- Y3Rh3Ga8 (space group No. 71): r2SCAN meta-GGA bulk modulus 105 GPa
- BaCu8As4 (space group No. 87): r2SCAN meta-GGA bulk modulus 86 GPa
- Pb3Ge2Si (space group No. 44): GGA-PBEsol bulk modulus 43 GPa
- NaAgCaSnS4 (space group I-4): GGA-PBEsol bulk modulus 41 GPa
- ZrPdGe (space group No. 62): r2SCAN meta-GGA bulk modulus 160 GPa
- elpasolite Cs2NaLuBr6 (space group Fm-3m): N12 bulk modulus 15 GPa
- Sr2RuH6 (space group No. 225): r2SCAN meta-GGA bulk modulus 52 GPa
- K2SbB3O8 (space group No. 14): r2SCAN meta-GGA bulk modulus 58 GPa
- Ni3In2Sn (space group P6/mmm): HSE06 hybrid DFT bulk modulus 119 GPa
- CsAgSe (space group No. 129): SG4 bulk modulus 19 GPa
- Ti5V2O13 (space group P-1): r²SCAN+U bulk modulus 208 GPa
- Ti4Sn2CP (space group No. 164), 1 + 1 superlattice: PET-OMat-S (machine-learned potential) bulk modulus 120 GPa
- bismuth selenide (Bi2Se3) (space group No. 164): PBEsol+D3(BJ) bulk modulus 52 GPa; vs measured: Bi2Se3 (R-3m): bulk modulus = 32.9 GPa (powder, equation-of-state fit)
- Y2NiRu (space group No. 123): r2SCAN meta-GGA bulk modulus 100 GPa
- Pd7Sb (space group Fm-3m): GGA-PBEsol bulk modulus 193 GPa
- Tl4As3Bi (space group No. 215): HSE06 hybrid DFT bulk modulus 42 GPa